tetragonal BaCu2CdO4 [#121] by DFT (PBEsol) => bulk modulus 121 GPa
GaP3O9 [P21/c], at 600 K by r2SCAN meta-GGA => median group velocity of heat-carrying phonons 2.5 km/s
monoclinic VP2O7 [#14] by r2SCAN+U => magnetization M 0.00 μB/atom
triclinic TlPdF6 [#2] by r2SCAN shifted to the HSE06 gap => principal refractive index at 589 nm (17° from b) 1.86, 589 nm refractive index along an indicatrix axis inclined at 38° to a 1.89, refractive index at 589 nm at 24° to the c axis 2.06
SnSi5Ge6 [C222] by GFN1-xTB (tight binding) => cell volume per atom 23.7 Å³ per atom
orthorhombic K [#63] by r2SCAN meta-GGA => average interband ε₂ between 800 and 2500 nm 0.01
orthorhombic SrMg2Ga [#63] by r2SCAN meta-GGA => C11 71.0 GPa, C12 24.0 GPa, C13 29.4 GPa, C22 60.3 GPa, C23 10.2 GPa, C33 57.2 GPa
KAuO2(011) on a TbNiSb(110) substrate by r2SCAN+rVV10 with HSE06 band edges (remark: 4f levels left out) => valence-band offset (KAuO2 minus TbNiSb) -1.86 eV, conduction-band offset (KAuO2 minus TbNiSb) 0.59 eV
orthorhombic BaGa2Si2 [#63] by r2SCAN meta-GGA => shear modulus 38.7 GPa, tensile modulus 95.2 GPa, Poisson ratio (ν) 0.23, crystallographic density D_x 4.82 g/cc, bulk modulus −V(∂P/∂V) 58.6 GPa, universal anisotropic index 0.19
orthorhombic Cu2Al [#65] by SG4 => mean density of states in a window of roughly ±0.2 eV centred on E_F 0.249 states/eV per atom
rhombohedral B5NAs2Sb2 [#160] by MS1 => cell volume per atom 14.2 Å³ per atom
monoclinic C5H5BrCuN3O2 [#14] by r2SCAN+rVV10 => hydrostatic pressure coefficient of the energy gap -11.7 meV/GPa, theoretical V(dE_g/dV) 0.20 eV, theoretical hydrostatic deformation potential of the lowest direct gap (dE/d ln V) 0.85 eV, bulk modulus −V(∂P/∂V) 16.8 GPa
cubic perovskite BaSnO3 by HSE06 hybrid DFT => cell volume per atom 14.0 Å³ per atom; vs observed: volume = 13.87 Å³/atom (diffraction)
K2CrO4 [Pnma] by HSE06 hybrid DFT => theoretical band gap E_g 4.52 eV
InSbSSe2 [P3m1], +4.5% shear strain between [11-20] and [1-100] by PET-OMAD-S+D3(BJ) (machine-learned potential) => lowest zone-center optical phonon frequency (negative if imaginary) 44.27 cm⁻¹
Ce2HfTiN5 [Cmc21] by HSE06 hybrid DFT => theoretical band gap E_g 0.23 eV